Computed values

triclinic AgCl5FSnTl (P1, triclinic) by DFT-PBEsol (remark: doubtful) => directionally averaged hole effective mass (harmonic mean) 5.304 m0
orthorhombic AgB3O5 (Pna2_1, orthorhombic) by DFT (r2SCAN) => maximum longitudinal piezoelectric stress coefficient 0.27 C m⁻², effective d_33 along the optimum direction 2.0 pC/N, maximum shear piezoelectric response d_shear 6.1 pC/N, abs(d_h) 1.0 pC/N, maximum longitudinal piezoelectric voltage coefficient 32.1 mV m/N, maximum piezoelectric coupling k² for the thickness mode 0.6 %
rhombohedral Gd7O12 (R-3, rhombohedral), neutral Gd vacancy, Wyckoff position 3a at (0, 0, 0), Gd-rich limit by DFT (r2SCAN) => E_form 11.8 eV
tetragonal BeMgO4Zn2(102) (I-42m, tetragonal), O-terminated, with MgZn2BeO2 beneath, from the bulk band edges by hybrid DFT (HSE06) => CBM depth below vacuum 3.0 eV
hexagonal strontium aluminate (P6_3, hexagonal), T = 300 K by DFT (r2SCAN) => phonon thermal conductivity 1.6 W/m-K, monoisotopic lattice thermal conductivity 1.6 W/m-K, lattice thermal conductivity at a grain size of 100 nm 1.5 W/m-K, phononic thermal diffusivity 0.75 mm²/s, constant-volume heat capacity 2.11 MJ/(m³ K), mode-heat-capacity-weighted average anharmonic linewidth as a percentage of frequency 3.5
monoclinic As2Pd8Pt (C2/m, monoclinic) by DFT (r2SCAN) => L* value 81, redness (a*) 1, CIELAB b* 3, colour coordinate C* (CIELAB) 3
Y4Ga3Al (Pmm2), neutral Xe interstitial, 32-atom cell by DFT (r2SCAN) => density of states within about 0.4 eV of the Fermi energy 0.635 states/eV per atom
monoclinic Ca4Nb2O9 (P2_1/c, monoclinic) by DFT (r2SCAN) => electron effective mass m_e* at 17° from a 1.1 m0, conduction-band effective mass along b 1.9 m0, m_e* (17° from c*) 2.1 m0
orthorhombic AlBa2BiSb (Pmmn, orthorhombic) by r2SCAN+rVV10 => spin polarisation at the Fermi level 5 %
MgAgAs-type AuSnTm by r2SCAN shifted to the HSE06 gap (remark: 4f levels left out) => refractive index extrapolated to infinite wavelength 4.14, high-frequency dielectric constant 17.2, index of refraction n for 589 nm light 5.46, lowest photon energy with direct absorption coefficient α_dir ≥ 1 μm⁻¹ 1.49 eV, computed optical absorption onset relative to E_g 1.31 eV, lowest photon energy with direct absorption coefficient α_dir ≥ 10 μm⁻¹ 1.72 eV
tetragonal In2MgTi2 (P4/mbm, tetragonal) by DFT (r2SCAN) => PDOS(E_F) of titanium 3d orbitals per eV per atom of Ti 1.13, PDOS(E_F) of indium 5s orbitals per eV per atom of In 0.006, PDOS(E_F) of indium 5p orbitals per eV per atom of In 0.19
triclinic C10H12FeN6O2PdS4 (P-1, triclinic) by r2SCAN+rVV10 => Néel point 16 K, mean-field transition temperature T_MF 40 K, Θ_CW -40 K, energy width of the spin-wave spectrum 5.2 meV
SiS2-type beryllium chloride by optB86b-vdW => a 5.147 Å, b lattice parameter 9.725 Å, c 5.217 Å; vs lab value: a = 5.285, b = 9.807, c = 5.227 Å (diffraction, on the paper's own axes)
hexagonal As2CoHf2 (P6_3/mmc, hexagonal) by DFT (r2SCAN) => abs(C_Q) for Co 64.7 MHz, highest Co NQR frequency 13.9 MHz
tetragonal C10H6CdN12 (I4_1/amd, tetragonal) by r2SCAN+rVV10 => energy spacing of the two uppermost valence bands 0.00 eV
trigonal HgTe6Zn5 (P3m1, trigonal), neutral Zn self-interstitial, 36-atom supercell by DFT (r2SCAN) (remark: doubtful: a label or description may not fit the structure that was computed) => displacement d_max of the most displaced host atom 2.769 Å